{"formula": "Rb4Ac3PuTe8", "sg": "R-3m", "xc": "r²SCAN+rVV10", "V/N [A^3/atom]": 41.9}
{"formula": "Cu3HfSe2S2", "sg": "Cmm2", "xc": "r²SCAN+SOC", "V/N [A^3/atom]": 22.1}
{"formula": "spinel Zr3N4", "xc": "HSE06", "V/N [A^3/atom]": 13.5, "observed": "Zr3N4 (I-43d): volume = 10.94 Å³/atom (diffraction)"}
{"formula": "Lu5Pb3", "sg": "P63/mcm", "xc": "r2SCAN", "V/N [A^3/atom]": 27.0}
{"formula": "β-SiC", "case": "+1.5% biaxial strain in the (111) plane", "xc": "WC", "V/N [A^3/atom]": 10.7, "observed": "unstrained SiC (F-43m): volume = 10.35 Å³/atom (diffraction)"}
{"formula": "CaBaTe2", "sg": "P4/mmm", "xc": "PBEsol+D3", "V/N [A^3/atom]": 36.5}
{"formula": "Ca2TiIr4Ge3", "sg": "P-4m2", "xc": "r2SCAN", "V/N [A^3/atom]": 18.1}
{"formula": "GaCoLa2O6", "sg": "R-3", "xc": "r²SCAN+U", "V/N [A^3/atom]": 11.4}
{"formula": "SnGa6Zn2", "sg": "P4/mmm", "xc": "r2SCAN", "V/N [A^3/atom]": 18.4}
{"formula": "Y2GeAs", "sg": "Cmcm", "xc": "r2SCAN", "V/N [A^3/atom]": 23.9}
{"formula": "Ni3VSe4", "sg": "Imm2", "xc": "r2SCAN", "V/N [A^3/atom]": 19.3}
{"formula": "ZnCd2S2Se", "sg": "P3m1", "xc": "r2SCAN", "V/N [A^3/atom]": 24.5}
{"formula": "RbCoPaS3", "sg": "Cmcm", "xc": "r2SCAN", "V/N [A^3/atom]": 24.4}
{"formula": "InMgSr", "sg": "Pnma", "case": "no spin", "xc": "r2SCAN", "V/N [A^3/atom]": 30.5}
{"formula": "FrRbCu2Te2", "sg": "Cm", "xc": "r²SCAN+rVV10", "V/N [A^3/atom]": 33.7}
{"formula": "AuRb4I2Cl", "sg": "P-1", "xc": "PET-MAD-S 1.6 (machine-learned potential)", "V/N [A^3/atom]": 44.8}
{"formula": "Ga2S2Te", "sg": "Cc", "xc": "r2SCAN", "V/N [A^3/atom]": 26.1}
{"formula": "Ag2BeSiTeSe3", "sg": "P1", "xc": "PBEsol", "V/N [A^3/atom]": 23.1}
{"formula": "Al3EuSrO7", "sg": "Cmm2", "xc": "r2SCAN", "V/N [A^3/atom]": 13.2}
{"formula": "Ti2GeH", "sg": "I4/mcm", "xc": "r2SCAN", "V/N [A^3/atom]": 12.5}
{"formula": "Zn2Ag10La", "sg": "Fmmm", "xc": "r2SCAN", "V/N [A^3/atom]": 18.5}
{"formula": "La10Si17", "sg": "Imm2", "xc": "r2SCAN", "V/N [A^3/atom]": 23.3}
{"formula": "Sn3HgCs2Se8", "sg": "P212121", "xc": "r²SCAN+rVV10", "V/N [A^3/atom]": 33.4, "observed": "volume = 33.20 Å³/atom (293 K, diffraction)"}
{"formula": "HfNpNa2S4", "sg": "P2/m", "xc": "r2SCAN", "V/N [A^3/atom]": 21.6}
{"formula": "NaTbGeO4", "sg": "Pnma", "xc": "r2SCAN", "V/N [A^3/atom]": 14.0}
{"formula": "AgAu", "sg": "P4/nmm", "xc": "EAM (force field)", "V/N [A^3/atom]": 17.0}
{"formula": "SnGa8In6", "sg": "R-3", "xc": "r2SCAN", "V/N [A^3/atom]": 23.6}
{"formula": "Ti5C4O2", "sg": "C2/m", "xc": "r2SCAN", "V/N [A^3/atom]": 10.7}
{"formula": "Zn2SiO4", "sg": "I-42m", "case": "-0.5% uniaxial strain along [001]", "xc": "mBEEF", "V/N [A^3/atom]": 12.5, "observed": "unstrained Zn2SiO4 (R-3): volume = 12.52 Å³/atom (diffraction)"}
{"formula": "AlWO4", "sg": "Cmmm", "case": "+1.2% biaxial strain in the (010) plane", "xc": "MACE-MPA-0 (machine-learned potential)", "remark": "doubtful: it relaxed to a cell whose proportions differ from the given one's by over 8%", "V/N [A^3/atom]": 10.8, "observed": "unstrained AlWO4 (C2/m): volume = 9.78 Å³/atom (diffraction)"}
{"formula": "Ag3K3SbAs", "sg": "R3m", "case": "at 3 GPa", "xc": "r²SCAN+SOC", "V/N [A^3/atom]": 26.6}
{"formula": "B2NP", "sg": "P-4m2", "xc": "LDA", "V/N [A^3/atom]": 8.3}